First-principles data

Task: estimate the r²SCAN result for TcTe$_2$O$_6$ [Pmmn, no. 59].
Answer: cell volume per atom 13.8 Å³ per atom

Q: What does r²SCAN give for AgTiHf$_2$ [P4/mmm, no. 123]?
A: The cell volume per atom is 19.5 Å³ per atom.

Task: estimate the HSE06 result for Y3Zn2Ga [P-3m1] (+0.8% biaxial strain in the (0001) plane).
Answer: cell volume per atom 23.3 Å³ per atom

Task: estimate the PET-MAD-S 1.6 (machine-learned potential) result for Al$_{10}$Cu$_2$Rh$_3$Pt [Amm2, no. 38].
Answer: cell volume per atom 13.9 Å³ per atom

Task: estimate the r²SCAN result for In$_2$Rh$_3$Se$_2$ [R$\bar{3}$m, no. 166].
Answer: cell volume per atom 18.8 Å³ per atom

Q: What does SevenNet-l3i5 (machine-learned potential) give for V4Pd [Fmmm]?
A: The cell volume per atom is 13.8 Å³ per atom.

Task: estimate the r²SCAN+U result for CrSr$_3$Sb$_2$O$_9$ [P$\bar{3}$m1, no. 164].
Answer: cell volume per atom 13.0 Å³ per atom

Task: estimate the PBEsol result for Co$_3$Nb$_2$ [I4/mmm, no. 139].
Answer: cell volume per atom 13.0 Å³ per atom

Task: estimate the r²SCAN result for ScTiCo2Sb2 [Pmn21].
Answer: cell volume per atom 17.7 Å³ per atom

Q: What does r²SCAN give for Hf5CON3 [R3m] (no spin)?
A: The cell volume per atom is 11.8 Å³ per atom.

Q: What does r²SCAN give for Ga$_2$AgPd [Pmc2$_1$, no. 26]?
A: The cell volume per atom is 16.5 Å³ per atom.

Q: What does r²SCAN give for Al$_2$Ac$_2$Ge [Cmcm, no. 63]?
A: The cell volume per atom is 28.4 Å³ per atom.

Task: estimate the PET-MAD-S 1.6+D3(BJ) (machine-learned potential) result for CH$_3$N$_3$O$_2$S [P$\bar{1}$, no. 2] (at 1.5 GPa).
Answer: cell volume per atom 10.2 Å³ per atom
Experimentally, CH3N3O2S (P-1) at ambient pressure has a volume of 11.45 Å³/atom (120 K, diffraction).

Q: What does rVV10 give for In$_3$BiSe$_6$ [Pm, no. 6]?
A: The cell volume per atom is 27.9 Å³ per atom.

Q: What does r²SCANh give for InCdCsTe$_3$ [C2/c, no. 15]?
A: The cell volume per atom is 41.1 Å³ per atom.
In experiments on it, the volume is 39.58 Å³/atom (293 K, diffraction).

Q: What does PET-OMat-S (machine-learned potential) give for A15 PdTi$_3$?
A: The cell volume per atom is 16.2 Å³ per atom.